CaIn2SiO6 (Cc, no. 9) | DFT-PBEsol | cell volume per atom 13 Å³ per atom
Co2TaIn (Fm-3m, no. 225) | DFT (r2SCAN) | cell volume per atom 14 Å³ per atom
SrMgAgAu (R3m, no. 160) | DFT (r2SCAN) | cell volume per atom 25 Å³ per atom
Cu5S4Te (I-4, no. 82) | MACE-MPA-0 (machine-learned potential) | cell volume per atom 19 Å³ per atom
InIrO (P-1, no. 2) | DFT (r2SCAN) | cell volume per atom 15 Å³ per atom
MgV3O8 (C2/c, no. 15) | r2SCAN+U | cell volume per atom 12 Å³ per atom
Mn2FeAs (F-43m, no. 216) | DFT (r2SCAN) | cell volume per atom 13 Å³ per atom
Pd3Ni2 (C2/c, no. 15), spin-paired calculation | DFT-PBEsol | cell volume per atom 13 Å³ per atom
MgCuGa (P-62m, no. 189) | MS1 | cell volume per atom 16 Å³ per atom
pyrite-type SnO2 (Pa-3, no. 205) | DFT (r2SCAN) | cell volume per atom 11 Å³ per atom [experiment: SnO2 (P42/mnm): volume 11.92 Å³/atom (diffraction)]
Mo3Rh4Ir (Cmm2) | PET-OMat-S (machine-learned potential) | cell volume per atom 15 Å³ per atom
CaLaAg4Si4 (P4/mmm, no. 123) | DFT (r2SCAN) | cell volume per atom 19 Å³ per atom
Hf2Ta2WRu (Pmm2), 2 + 2 superlattice | DFT-PBEsol | cell volume per atom 17 Å³ per atom
Sr2MnMoO6 (I4/m, no. 87) | r2SCAN+U | cell volume per atom 13 Å³ per atom [experiment: Sr2MnMoO6 (P21/c): volume 12.81 Å³/atom (diffraction)]
LaRuSi3 (I4mm, no. 107) | DFT-PBEsol | cell volume per atom 18 Å³ per atom
Ba3EuBr4F4 (P4mm, no. 99) | r2SCAN+rVV10 | cell volume per atom 24 Å³ per atom
TaAuCuZn (F-43m, no. 216) | r2SCAN+SOC | cell volume per atom 15 Å³ per atom
RbAgPtBr6 (P312, no. 149) | r2SCAN+rVV10 | cell volume per atom 34 Å³ per atom
KMo4O6 (P4/mbm, no. 127) | DFT-PBEsol | cell volume per atom 12 Å³ per atom
C22H18Br4O4 (C2/m, no. 12) | r2SCAN+rVV10 | cell volume per atom 11 Å³ per atom [experiment: volume 11.20 Å³/atom (100 K, diffraction)]
SnSi3 (C2/m, no. 12) | DFT-PBEsol | cell volume per atom 23 Å³ per atom
Ti4V2In3N3 (C2/c) | DFT (r2SCAN) | cell volume per atom 14 Å³ per atom
PbSn4S5 (C2/m, no. 12) | PET-OMat-S (machine-learned potential) | cell volume per atom 25 Å³ per atom
C8H8OS2 (P-1) | r2SCAN+rVV10 | cell volume per atom 10 Å³ per atom [experiment: volume 10.56 Å³/atom (123 K, diffraction)]